| Formula | Space group | Case | Method | Result | experimental value |
|---|---|---|---|---|---|
| GaS | Pnnm | -1% uniaxial strain along [100] | DFT-PBEsol | lowest optical phonon at the zone centre (negative if imaginary) 62.20 cm⁻¹; mean electronic relative permittivity 7.476; long-wavelength refractive index (mean over directions) 2.734 | GaS (P63/mmc): electronic permittivity = 7.2 (in the basal plane, at 295 K, by far-infrared transmission, on a single crystal); unstrained GaS (P63/mmc): refractive index = 2.715 (at 633 nm) |
| BAlNAs | R3m | - | PET-OMat-S (machine-learned potential) | lowest optical phonon at the zone centre (negative if imaginary) 26.60 cm⁻¹ | - |
| InGaBAlAs4 | Pm | - | DFT-PBEsol | lowest optical phonon at the zone centre (negative if imaginary) 43.49 cm⁻¹ | - |
| Co3Al2Ge | Cmmm | - | DFT-r2SCAN | lowest optical phonon at the zone centre (negative if imaginary) 137.6 cm⁻¹ | - |
| Ga4AsSb3 | Pmm2 | - | PET-OMat-S (machine-learned potential) | lowest optical phonon at the zone centre (negative if imaginary) 48.93 cm⁻¹ | - |
| NbWTa | Amm2 | - | SevenNet-0 (machine-learned potential) | lowest optical phonon at the zone centre (negative if imaginary) 60.49 cm⁻¹ | - |
| Hf4S5Te3 | Pm | - | r2SCAN+D3(BJ) | lowest optical phonon at the zone centre (negative if imaginary) 17.35 cm⁻¹ | - |
| Cd3LiRbO4 | Cm | - | SevenNet-l3i5+D3(BJ) (machine-learned potential) | lowest optical phonon at the zone centre (negative if imaginary) 56.40 cm⁻¹ | - |
| Ga2NP | P-4m2 | - | DFT-PBEsol | lowest optical phonon at the zone centre (negative if imaginary) 83.54 cm⁻¹ | - |
| NaYAs2O7 | C2 | -1% uniaxial strain along [100] | DFT-r2SCAN | lowest optical phonon at the zone centre (negative if imaginary) 30.81 cm⁻¹; mean electronic relative permittivity 2.901; long-wavelength refractive index (mean over directions) 1.703 | - |
| LiNbO2 | P63/mmc | -2% biaxial strain in the (10-10) plane | SOGGA | lowest optical phonon at the zone centre (negative if imaginary) 81.07 cm⁻¹; mean electronic relative permittivity 8.627; long-wavelength refractive index (mean over directions) 2.937 | - |
| CdSiP2 chalcopyrite | - | +0.5% strain applied along the [100] axis | N12 | lowest optical phonon at the zone centre (negative if imaginary) 70.92 cm⁻¹ | - |